DFT results

Q: What does PET-OMat, by thermodynamic integration give for B2 NiAl (Pm-3m)?
A: The Tm (universal MLIP) is 1874 K, the ΔH_fus (uMLIP) is 56.6 kJ/mol and the ΔV/V on melting (uMLIP) is 10.5 %.
In experiments on it, the melting point is 1955 K (differential thermal analysis).

Q: What does GGA-PBEsol give for L12 Ag3In (under 7.5 GPa pressure)?
A: The lowest Γ-point phonon frequency excluding acoustic modes (imaginary reported as negative) is 115.2 cm^-1, the average linear thermal expansion coefficient at room temperature is 13.46 ppm/°C, the mean Gruneisen parameter ⟨γ⟩ (300 K) is 2.423, the isobaric heat capacity Cp at room temperature is 100.52 J/(mol K) and the S at 298.15 K is 163.68 J/(mol K).
Measurements on Ag3In (alloy, P63/mmc) at ambient pressure find a linear thermal expansion coefficient of 18.63 10⁻⁶/K (343 to 523 K, thermomechanical analysis).

Q: What does LDA give for bcc Rb (under 6 GPa pressure)?
A: The isobaric heat capacity Cp at room temperature is 25.42 J/(mol K) and the S at 298.15 K is 60.13 J/(mol K).
Experimentally, Rb (Im-3m) at ambient pressure has a heat capacity of 31.1 J/(mol K) (298 K) and a standard entropy of 76.78 J/(mol K) (298.15 K).

Task: estimate the GGA-PBEsol result for hcp Mg.
Answer: average linear thermal expansion coefficient at room temperature 22.78 ppm/°C, mean Gruneisen parameter ⟨γ⟩ (300 K) 1.485, isobaric heat capacity Cp at room temperature 24.49 J/(mol K) and S at 298.15 K 31.57 J/(mol K)
Measurements on it find a linear thermal expansion coefficient of 25.7 10⁻⁶/K (hcp, average over directions), a Grüneisen parameter of 1.42, a heat capacity of 24.72 J/(mol K) (hcp, 300 K) and a standard entropy of 32.7 J/(mol K) (298.15 K, evaluated compilation).

Q: What does GGA-PBEsol give for Na5Mg (P-62m, hexagonal)?
A: The average linear thermal expansion coefficient at room temperature is 48.10 ppm/°C, the mean Gruneisen parameter ⟨γ⟩ (300 K) is 1.214, the isobaric heat capacity Cp at room temperature is 156.24 J/(mol K) and the S at 298.15 K is 268.62 J/(mol K).

Task: estimate the r2SCAN, harmonic, at constant volume result for CaBeF4 (I41/a, tetragonal).
Answer: lattice specific heat at 298 K in the harmonic approximation (r2SCAN) 114.6 J/(mol K)

Task: estimate the a learned potential, harmonic, on a structure that the potential relaxed and DFT didn't result for KPt2Te2 (R-3m, rhombohedral) (element: Te).
Answer: edge ratio ν_high/ν_low of the lowest-lying vibrational band gap predicted by an ML potential (1 for a gapless spectrum) 1, MLIP zero-point energy E_ZPE 23.1 meV atom⁻¹, MLIP vibrational entropy S_vib at 298 K 201.5 J/(mol K), average vibrational frequency of Te from a machine-learning potential 129 cm^-1 and √⟨u²⟩ per Cartesian direction for Te at T = 298 K (machine-learned force field) 0.092 Å

Task: estimate the PET-OMAD, harmonic (on a structure that the potential relaxed and DFT didn't) result for CsInSiTe4 (P2) (element: In).
Answer: edge ratio ν_high/ν_low of the lowest-lying vibrational band gap predicted by an ML potential (1 for a gapless spectrum) 1.18, MLIP zero-point energy E_ZPE 22.3 meV atom⁻¹, MLIP vibrational entropy S_vib at 298 K 331.1 J/(mol K), constant-volume heat capacity CV at 298 K (MLIP, harmonic approximation) 166.6 J/(mol K), average vibrational frequency of In from a machine-learning potential 111 cm^-1 and √⟨u²⟩ per Cartesian direction for In at T = 298 K (machine-learned force field) 0.153 Å

Task: estimate the PBEsol, harmonic result for SnO2 (C2/m, monoclinic).
Answer: top-to-bottom frequency ratio of the lowest-lying gap in the PBEsol phonon spectrum (1 when there is no gap) 1.18, zero-point vibrational energy calculated with PBEsol 68.2 meV atom⁻¹ and vibrational entropy at 298 K (PBEsol) 55.8 J/(mol K)
In the lab, SnO2 (tetragonal, P42/mnm) shows a standard entropy of 49.04 J/(mol K) (298 K).

Task: estimate the PBEsol, harmonic result for Rb2SeBr2Cl4 (I4/mmm, tetragonal).
Answer: vibrational entropy at 298 K (PBEsol) 423.9 J/(mol K), PBEsol-calculated frequency of the lowest-lying cell-doubling phonon (negative for an unstable mode) 26 cm^-1, highest zone-centre vibrational frequency in PBEsol neglecting LO–TO splitting 268 cm^-1, centroid of the PBEsol phonon density of states 112 cm^-1, zero-point vibrational energy calculated with PBEsol 20.9 meV atom⁻¹ and top-to-bottom frequency ratio of the lowest-lying gap in the PBEsol phonon spectrum (1 when there is no gap) 1.22

Q: What does GGA-PBEsol give for Cr (Im-3m, cubic)?
A: The average linear thermal expansion coefficient at room temperature is 6.327 ppm/°C, the mean Gruneisen parameter ⟨γ⟩ (300 K) is 1.615, the isobaric heat capacity Cp at room temperature is 22.55 J/(mol K) and the S at 298.15 K is 22.11 J/(mol K).
Measurements on Cr (Im-3m) find a linear thermal expansion coefficient of 6.5 10⁻⁶/K (bcc, 298 K, approximate), a Grüneisen parameter of 1.19, a heat capacity of 23.9 J/(mol K) (300 K) and a standard entropy of 24 J/(mol K) (cubic).

Q: What does GGA-PBE give for Na2O (Fm-3m)?
A: The lowest Γ-point phonon frequency excluding acoustic modes (imaginary reported as negative) is 231.2 cm^-1, the average linear thermal expansion coefficient at room temperature is 28.44 ppm/°C, the mean Gruneisen parameter ⟨γ⟩ (300 K) is 1.528, the isobaric heat capacity Cp at room temperature is 69.90 J/(mol K) and the S at 298.15 K is 77.46 J/(mol K).
As measured, it has a heat capacity of 68.2 J/(mol K) (C1 type, 298 K) and a standard entropy of 75.1 J/(mol K) (298 K).

Q: What does a learned potential, harmonic, on a structure that the potential relaxed and DFT didn't give for LaYIrI (P-3m1, trigonal)?
A: The edge ratio ν_high/ν_low of the lowest-lying vibrational band gap predicted by an ML potential (1 for a gapless spectrum) is 1, the MLIP zero-point energy E_ZPE is 18.6 meV atom⁻¹ and the MLIP vibrational entropy S_vib at 298 K is 182.8 J/(mol K).

Q: What does GGA-PBEsol give for ordered In0.25Ga0.5Al0.25As (P-4m2, tetragonal)?
A: The lowest Γ-point phonon frequency excluding acoustic modes (imaginary reported as negative) is 50.82 cm^-1, the average linear thermal expansion coefficient at room temperature is 5.407 ppm/°C, the mean Gruneisen parameter ⟨γ⟩ (300 K) is 0.671, the isobaric heat capacity Cp at room temperature is 46.40 J/(mol K) and the S at 298.15 K is 66.66 J/(mol K).

Task: estimate the PET-OMAD-S (machine-learned potential) result for BeRh (Pm-3m).
Answer: average linear thermal expansion coefficient at room temperature 9.932 ppm/°C, mean Gruneisen parameter ⟨γ⟩ (300 K) 1.893, isobaric heat capacity Cp at room temperature 41.80 J/(mol K) and S at 298.15 K 44.12 J/(mol K)

Task: estimate the r2SCAN, harmonic result for NbTc (Pm-3m, cubic).
Answer: high-to-low edge ratio of the lowest-lying vibrational band gap at the r2SCAN level (1 if no gap opens) 1, r2SCAN zero-point vibrational energy 36.3 meV atom⁻¹ and r²SCAN-calculated S_vib at 298 K 56.2 J/(mol K)